Compound	Space group	System	experiment	Method	Result
Sr$_2$ScRhO$_5$	Cmc2$_1$, orthorhombic	-	-	r²SCAN	elastic constant (C44) 52.9 GPa; elastic constant (C55) 19.7 GPa; elastic constant (C66) 52.2 GPa
RbCuCdSe2	Cmme	-	-	r2SCAN+rVV10	distance to the next valence band 0.16 eV
Ga$_2$SiTe	I$\bar{4}$2d, tetragonal	temperature: 300, bands: hse06, carriers: electrons, doping: 19	-	phonons at Γ and the response to a field (r2SCAN+rVV10)	static permittivity, as AMSET was given it 14.5; polar phonon's effective energy 24 meV
orthorhombic germanium monosulfide	-	absolute temperature 300 K	-	r2SCAN+rVV10	median free path (heat carriers) 24 nm; median speed (heat carriers) 2.0 km/s; median lifetime (heat carriers) 11 ps
Ca$_8$In$_2$SiN$_4$	Ibam, orthorhombic	-	-	r²SCAN	hole mass (along b) 0.21 m_e; hole mass (along a) 0.26 m_e; hole mass (along c) 1.6 m_e
Ba$_2$Ir$_3$	Cmce, orthorhombic	-	-	r²SCAN	states at the Fermi level 0.53 per eV per atom
Pb2Mg3S4Se	R3m	-	-	PET-MAD-S 1.6 (machine-learned potential)	volume 27.7 Å³ per atom
chalcopyrite silver gallium diselenide	I$\bar{4}$2d, tetragonal	-	volume 24.42 Å³/atom (diffraction)	HSE06+D3	volume 24.0 Å³ per atom
Zn$_2$InPN$_4$	Pmn2$_1$, orthorhombic	-	-	r²SCAN	shear modulus 88.9 GPa; Young's modulus 229 GPa; Poisson ratio 0.29; density 6.00 g/cm³; hydrostatic bulk modulus 180 GPa; universal anisotropy index 0.19
Sr3P14	P21/c	O on P's site, site 4e at 0.25 0.0 0.68, in the growth that favours it most	-	r2SCAN with HSE06 band edges	formation energy with Fermi level at valence band top (charge +1) 1.12 eV; formation energy with Fermi level at valence band top (charge 0) 2.65 eV; formation energy with Fermi level at valence band top (charge -1) 4.21 eV; formation energy with Fermi level at valence band top (charge -2) 6.18 eV; formation energy with Fermi level at valence band top (charge -3) 8.46 eV
Sc in contact with InP(100)	-	-	-	r²SCAN	interface energy -3.01 J/m²
L21 ScAg$_2$In	-	(100) slab, half a layer of Ag termination above ScIn	-	r²SCAN	tensile surface stress averaged over directions 1.3 N/m